Computed values

1. W3Fe in Cmmm: HSE average DOS within approximately ±0.2 eV of the Fermi level 0.397 states/eV per atom, spin polarisation in the vicinity of the Fermi level 36.30 %, highest spin magnetic moment among all atomic sites 3.030 Bohr magnetons
2. Ti3Pt2Ga3 in P-62m: r²SCAN electric field gradient (EFG) Vzz at titanium nuclei 4.77 ×10²¹ V/m², η of the EFG at Ti 0.12, Ti quadrupolar coupling constant CQ (absolute value) 28.5 MHz, highest zero-field quadrupole resonance frequency of the Ti nuclei 6.10 MHz, electric field gradient (EFG) Vzz at gallium nuclei -7.30 ×10²¹ V/m², η of the EFG at Ga 0.56
3. tetragonal SnGeSi6 in I-4, (100)-plane biaxial strain: +1.2%: HSE volume per atom 22.2 A^3/atom
4. DyMn6Sn6 in P6/mmm, (10-10) surface, ending in DyMn2Sn2 over 2 Sn and, on the other side, ending in 2 Sn over 4 Mn: r²SCAN average surface energy 0.93 J m⁻², average of the principal surface stresses (mean of both faces, tension positive) 0.7 N/m
5. hexagonal FeN in P6_3mc: r²SCAN volume per atom 11.1 A^3/atom [lab value: FeN (F-43m): volume = 9.99 Å³/atom (diffraction)]
6. orthorhombic V2Tl3Cl7 in Cmmm: r2SCAN+U+rVV10 shifted to the HSE06 gap photon energy hν at the 1 per micron onset of direct absorption 3.27 eV, calculated absorption onset relative to the band gap 0.33 eV, photon energy hν at the 10 per micron onset of direct absorption 5.11 eV, linear absorption coefficient (direct transitions, 589 nm) 0.00 per μm, ideal solar cell efficiency for a 0.5 μm thick absorber with direct absorption only 2.6 %
7. orthorhombic Bi3Sc4Te in Cmmm, nitrogen interstitial: r2SCAN+rVV10 (remark: sensitive to the k-mesh) single-atom nitrogen binding energy in the host 0.81 eV
8. trigonal Ru2KRb3O8 in P-3m1: r²SCAN basal-plane hole effective mass 19 m_0, effective mass of holes in the c direction 44 m_0
9. NaLi3Se2 in P-4m2: GGA-PBEsol density 2.821 g/cm³, average nearest-neighbor distance 2.660 angstrom, cell length a 4.378 angstrom, c 6.197 angstrom, Se-site bond length averaged over the 8 nearest neighbours 2.683 angstrom
10. orthorhombic BaTe2O6 in Cmcm, substitutional sulfur on the oxygen site, 4c (0, 0.73, 0.25): r2SCAN with HSE06 band edges (remark: further charges may be stable) number of unpaired electrons in the +2 charge state 0.00, number of unpaired electrons in the +1 charge state 1, number of unpaired electrons in the 0 charge state 0.00
11. Ba(PF6)F in P-1: r²SCAN CBM shift per unit temperature at 300 K excluding lattice expansion -0.99 meV/K, zero-point shift ΔE_CBM excluding lattice expansion -364 meV, CBM renormalization at 300 K without thermal expansion -569 meV
12. LiMgPO4 in Pnma: GGA-PBEsol εs 7.5 [lab value: static permittivity = 6.4 (ceramic, sintered at 950 °C)]
13. tetragonal molybdenum disilicide (101) deposited on rhombohedral bismuth selenide (0001): r2SCAN+rVV10 shortest interfacial contact distance 2.26 angstrom, interface dipole (ID) 0.15 eV
14. orthorhombic ZnAs, mobile electrons: HSE06+SOC absolute Seebeck coefficient S(T = 900 K) at doping level N = 1e+18 cm⁻³ -558 μV/K, absolute Seebeck coefficient S(T = 900 K) at doping level N = 1e+19 cm⁻³ -418 μV/K, absolute Seebeck coefficient S(T = 900 K) at doping level N = 1e+20 cm⁻³ -229 μV/K, absolute Seebeck coefficient S(T = 900 K) at doping level N = 1e+21 cm⁻³ -91 μV/K
15. orthorhombic Ir2NiLa2 in Immm: r²SCAN elastic stiffness C11 195 GPa, elastic stiffness C12 105 GPa, elastic stiffness C13 79.6 GPa, elastic stiffness C22 179 GPa, elastic stiffness C23 77.0 GPa, elastic stiffness C33 162 GPa
16. tetragonal Ni2La5Ge in I4/mcm: r²SCAN electric field gradient (EFG) Vzz at nickel nuclei -4.71 ×10²¹ V/m², η of the EFG at Ni 0.01, Ni quadrupolar coupling constant CQ (absolute value) 18.4 MHz, highest zero-field quadrupole resonance frequency of the Ni nuclei 9.22 MHz, electric field gradient (EFG) Vzz at germanium nuclei -3.24 ×10²¹ V/m², η of the EFG at Ge 0.00
17. rhombohedral PbPd5 in R32: PET-OMat-S (machine-learned potential) G_Hill 29.37 GPa, Hill-averaged Young's modulus 82.19 GPa, c11 180.3 GPa, c12 131.1 GPa, c13 97.56 GPa, c33 208.9 GPa
18. rhombohedral SrNa2GeBr6 in R3: PET-OMAD-S (machine-learned potential) c44 9.90 GPa, VRH Poisson's ratio 0.347, speed of sound (longitudinal, polycrystalline) 2.928 km s⁻¹, polycrystalline shear wave velocity 1.418 km s⁻¹, elastic Debye temperature θD 150.9 K
19. monoclinic Al5Cr2Hf in C2/m, substitutional yttrium on the hafnium site, substituted fraction x = 1/4: HSE average DOS within approximately ±0.4 eV of the Fermi level 0.262 states/eV per atom, spin polarisation in the vicinity of the Fermi level -3.90 %, net μ_spin per cell 28.74 Bohr magnetons, highest spin magnetic moment among all atomic sites 3.655 Bohr magnetons
20. rhombohedral TiIn2MgO6 in R3: GGA-PBEsol elastic Debye temperature θD 516.1 K
21. orthorhombic WTi3Si8 in C222, neutral silicon vacancy (next to 5 Si, 3 Ti and 2 W), 24 atoms per supercell, pure elements as reference: GAM E_f 5.15 eV
22. hexagonal WC in P-6m2, 300 K: r²SCAN force from third-order IFCs as % of that from second-order IFCs at classical thermal displacements 9, percent 4-phonon contribution to τ⁻¹ of heat-carrying phonons 4, percentage of κ_lat carried by phonon coherences 0.00
23. Ba2MnTaO6 in I4/mmm, at 300 K: r2SCAN+U κL along a 7.6 W/(m K), κL along b 7.6 W/(m K), κ_lat (c axis) 5.3 W/(m K)
24. Ti3AlC in Cmcm: r²SCAN volume-specific absorption cross-section σ_abs/V of a small sphere in H₂O (400–700 nm) 15 μm²/μm³, volume-specific absorption cross-section σ_abs/V of a small sphere in H₂O (700–1350 nm) 5.6 μm²/μm³